DFT results

| Compound | Space group | System | Functional | Remark | V/N [Å^3/atom] | experimental value |
|---|---|---|---|---|---|---|
| GeSi2 | I-4m2 | - | GFN1-xTB (tight binding) | - | 22.7 | - |
| Sr6Ca5 | Immm | - | r2SCAN | - | 51.2 | - |
| NbMoCo | P3m1 | - | PBEsol | - | 14.5 | - |
| C26H32Cd2N6O12 | P-1 | - | r²SCAN+rVV10 | - | 9.1 | - |
| Bi4CdSe7 | C2/m | - | r²SCAN+rVV10 | - | 28.0 | - |
| SrIrSi2Ge | Fmm2 | - | PBEsol | - | 18.6 | - |
| Cu4AuBi | F-43m | - | r2SCAN | - | 15.0 | - |
| VCr5Ga2 | P-4m2 | - | r2SCAN | - | 12.1 | - |
| ZrPt2Zn | P4/mmm | - | r2SCAN | - | 16.3 | - |
| Ti2FePd9 | P4/mmm | - | CHGNet 0.3.0 (machine-learned potential) | - | 15.0 | - |
| Nb3Cu2 | I4/mmm | - | r²SCAN+rVV10 | - | 15.5 | - |
| alpha-GeTe | R3m | -1% uniaxial strain along [1-100] | HSE06 | - | 27.5 | unstrained GeTe (Fm-3m): volume 26.81 Å³/atom (diffraction) |
| La3Sc2P4As | Immm | - | PBEsol | - | 23.7 | - |
| PdCu2 | I4/mmm | - | LDA | - | 12.0 | - |
| CaMgPd | P-62m | - | r2SCAN | - | 22.3 | - |
| ZrNiCuAl | P-3m1 | - | r2SCAN | - | 14.9 | - |
| Zr2NbCo2 | Immm | - | r2SCAN | - | 16.8 | - |
| HoFe4Al8 | I4/mmm | - | r2SCAN | - | 14.5 | - |
| K2CN2 | C2/m | - | HSE06 | - | 18.3 | - |
| NbWGa | I4mm | - | r2SCAN | - | 16.3 | - |
| AgZn3O4 | P42/mnm | - | r2SCAN | - | 12.5 | - |
| NbNiPd2 | Pmmn | - | r2SCAN | - | 14.3 | - |
| NaIrS2 | R-3m | - | PET-MAD-S 1.6+D3(BJ) (machine-learned potential) | - | 17.3 | - |
| MgZnSSe | Pmm2 | - | r2SCAN | - | 22.7 | - |
| Y2Ru2O7 | Fd-3m | -3% biaxial strain in the (001) plane | r2SCAN | - | 11.5 | - |
| LaNiZn | P4/nmm | - | optB88-vdW | - | 20.4 | - |
| CaCrRh2 | P4/mmm | - | r2SCAN | doubtful | 16.4 | - |
| YCuGe | P63mc | - | MACE-MPA-0 (machine-learned potential) | - | 19.2 | - |
| Ni2AgCu2 | I4mm | - | PBEsol | - | 12.0 | - |
| In4AlN5 | R3m | - | GFN1-xTB (tight binding) | - | 16.4 | - |
| UB2C | R-3m | - | MACE-MPA-0 (machine-learned potential) | - | 11.1 | - |
| ZrNb2Si2C5 | P3m1 | P3m1-type order, 30% pairs of dissimilar atoms | PET-OMat-S (machine-learned potential) | - | 13.3 | - |